Simulation summary

Task: estimate the r²SCAN result for orthorhombic Ti3 W1 [Immm, no. 71].
Answer: cell volume per atom 17 A^3/atom

Q: What does r²SCAN give for hexagonal Al5 C3 N1 [P6_3/mmc, no. 194]?
A: The cell volume per atom is 11 A^3/atom.
As measured, Al5 C3 N1 (P63mc) has a volume of 11.22 Å³/atom (diffraction).